Simulation summary

Task: estimate the r2SCAN+rVV10 result for AlBi3Se6 (Cmc2_1).
Answer: Bi 6s electron count per atom (filled states) 2.0, centroid of the occupied Bi 6s PDOS (E_VBM = 0) -10.15 eV, Bi 6p electron count per atom (filled states) 2.2, Al 3p electron count per atom (filled states) 1.7, Se 4p electron count per atom (filled states) 4.6 and centroid of the occupied Se 4p PDOS (E_VBM = 0) -2.11 eV

Q: What does r2SCAN+rVV10 give for CeCs2F6 (Cmcm)?
A: The ΔE_f is -3.68 eV atom⁻¹.

Q: What does DFT (r2SCAN) give for AuCo2Si4 (R-3m)?
A: The ε_2 at 0.5 eV excluding the intraband (Drude) term is 37, the ε_2 at 0.75 eV excluding the intraband (Drude) term is 20, the ε_2 at 1 eV excluding the intraband (Drude) term is 13, the ε_2 at 1.25 eV excluding the intraband (Drude) term is 12, the ε_2 at 1.5 eV excluding the intraband (Drude) term is 14 and the ε_2 at 2 eV excluding the intraband (Drude) term is 11.

Q: What does DFT (r2SCAN) give for AuPdZn6 (C2/m)?
A: The NN Pd–Zn separation is 2.60 angstrom, the d_NN(Zn–Zn) is 2.61 angstrom and the NN Au–Zn separation is 2.62 angstrom.

Q: What does DFT (r2SCAN) give for CaCoP (C2/m)?
A: The 450 nm reflectance is 38 %, the 550 nm reflectance is 44 %, the 633 nm reflectance is 46 % and the 650 nm reflectance is 46 %.

Task: estimate the hybrid DFT (HSE06) result for N6Rb2Re2Th (C2/m).
Answer: theoretical direct band gap 2.66 eV, theoretical E_g (with SOC) 2.11 eV and theoretical direct band gap with SOC 2.59 eV

Task: estimate the DFT (r2SCAN) result for C3Mg2 (Pnnm).
Answer: lattice constant a 5.263 angstrom, b-axis length 6.402 angstrom, c-axis lattice parameter 3.718 angstrom, ρ 2.244 g/cc, mean nearest-neighbour distance 1.671 angstrom and shortest center-to-vertex distance in the C coordination polyhedron 1.323 angstrom
When it is measured, a = 5.279 Å (powder X-ray diffraction, on the paper's own axes) and the density is 2.204 g/cm³ (X-ray).

Task: estimate the DFT (r2SCAN) result for Ga4NiPt3Y2 (P-4m2).
Answer: resistivity–mean free path product along the worst axis 35.7 ×10⁻¹⁶ Ω m²

Task: estimate the r2SCAN+U result for FeMo3O6 (Iba2).
Answer: V/N 12.0 Å^3/atom

Task: estimate the DFT (r2SCAN) result for AgGa2Mg (C2/c).
Answer: N(E_F) 0.30 per eV per atom

Q: What does r2SCAN+U+rVV10 give for CrCs2I6Li (P-3m1)?
A: The ΔE_f is -1.25 eV atom⁻¹.

Task: estimate the DFT (r2SCAN) result for O7Sr3Ta2 (I4/mmm).
Answer: T_lum (film thickness 10 nm) 94 %, spectral width of the hyperbolic regime 0.60 eV and average interband ε₂ between 800 and 2500 nm 7.4

Q: What does DFT (r2SCAN) give for Mg2ScSn2 (Cmcm)?
A: The spectral width of the hyperbolic regime is 0.00 eV and the average interband ε₂ between 800 and 2500 nm is 48.

Task: estimate the DFT (r2SCAN) result for B2Ca3S6 (C2/c).
Answer: theoretical direct band gap 2.57 eV

Task: estimate the r2SCAN+rVV10 result for LuTe3 (Cmcm).
Answer: unscreened free-carrier plasma energy ħω_p 6.09 eV, lowest principal unscreened plasma frequency 0.64 eV, lowest bulk plasmon energy 16.97 eV, localized surface plasmon resonance quality factor −ε_1/ε_2 at 633 nm 1.4 and absorptance averaged over the solar spectrum in the opaque limit 42 %

Task: estimate the SevenNet-l3i5+D3(BJ) (machine-learned potential) result for ordered Ta1.25Nb0.75O3 (P1).
Answer: ΔH_mix relative to Nb2O3 (R-3) and Ta2O3 (R-3) -33.04 meV per atom